Calculated properties

| formula | symmetry | system | theory | average volume per atom [Å³ per atom] | experiment |
|---|---|---|---|---|---|
| Ag-Sn compound AgSn$_3$ | P$\bar{3}$m1 | - | PBEsol | 24 | - |
| CsRbK$_2$(O$_2$)$_2$ | P$\bar{3}$m1 | - | r2SCAN | 21 | - |
| bismuth orthoniobate (BiNbO$_4$) | I$\bar{4}$m2 | - | r2SCAN | 16 | BiNbO4 (P-1): volume = 13.55 Å³/atom (diffraction) |
| LaZrAs4 | Pmn21 | - | r2SCAN | 22 | - |
| Sn$_3$TeSe$_5$ | P3m1 | - | r2SCAN+rVV10 | 27 | - |
| NaBaCoC$_2$ (sodium barium cobalt carbide) | P3m1 | - | r2SCAN | 21 | - |
| RbMoO(PO4)Cl | P4/nmm | - | r2SCAN | 18 | - |
| MgHgCd | P4mm | - | r2SCAN | 21 | - |
| YCo$_2$B$_2$ (yttrium cobalt boride) | I4/mmm | - | r2SCAN | 12 | volume = 11.84 Å³/atom (diffraction) |
| K$_2$Ni(CN)$_2$ | I4/mmm | - | r2SCAN | 21 | - |
| Ti-W-Al compound TiW$_2$Al | P4/mmm | - | r2SCAN | 16 | - |
| γ-copper monobromide | F$\bar{4}$3m | under 1 GPa pressure | r2SCAN | 22 | CuBr (F-43m) at ambient pressure: volume = 23.09 Å³/atom (diffraction) |
| bismuth iron oxide (BiFeO$_3$) | Pcca | - | r2SCAN+U | 14 | BiFeO3 (R3c): volume = 12.48 Å³/atom (diffraction) |
| HgCdSe2 | Pna21 | - | r2SCAN+rVV10 | 29 | - |
| MgAgIn | F-43m | - | r2SCAN | 23 | - |
| Ti-Ru-Cu compound TiRu$_2$Cu | P4/mmm | - | PBEsol | 13 | - |
| rock-salt scandium monoarsenide | - | -1.2% equibiaxial strain in (001) | PBEsol | 19 | unstrained ScAs (Fm-3m): volume = 20.39 Å³/atom (diffraction) |
| K2Cd(N3)4 | C2/m | - | r2SCAN | 16 | - |
| MoSi$_2$C$_3$ | P3m1 | - | PBEsol | 11 | - |
| V2Ga5 | P4/mbm | - | PBE | 15 | volume = 15.47 Å³/atom (diffraction) |
| NaLi$_2$Co$_3$O$_6$ (sodium lithium cobalt oxide) | C2/m | - | PBEsol | 8 | - |
| Li-Pd-Al compound LiPdAl$_2$ | Fm$\bar{3}$m | - | PET-OMAD-S (machine-learned potential) | 14 | volume = 13.81 Å³/atom (diffraction) |
| elemental sodium (Na) | Im$\bar{3}$m | -1% equibiaxial strain in (110) | vdW-DF2 | 35 | unstrained Na (Im-3m): volume = 37.71 Å³/atom (5 K, diffraction) |
| BaPtSb | P-6m2 | - | SevenNet-l3i5 (machine-learned potential) | 30 | - |
| Na$_6$O(SO$_3$)(SO$_4$) | R3m | - | r2SCAN | 14 | - |
| Y$_2$RhB$_6$ (yttrium rhodium boride) | Pmma | - | r2SCAN | 11 | - |
| Ra2ScPaO6 | Fm-3m | - | r2SCAN+rVV10 | 16 | - |
| Cs$_2$V$_2$HBr$_5$ | Amm2 | - | r2SCAN+U | 31 | - |
| Li-Zn-Al compound LiZnAl$_6$ | Fm$\bar{3}$m | - | PBEsol | 16 | - |
| B2Al2AsPSb2 | R3m | - | MACE-MPA-0 (machine-learned potential) | 20 | - |
| Y-Pt-Ga compound YPt$_3$Ga$_2$ | P6/mmm | - | r2SCAN | 18 | - |
| NaAlGe (sodium aluminum germanide) | P4/nmm | - | PBE | 22 | volume = 21.46 Å³/atom (diffraction) |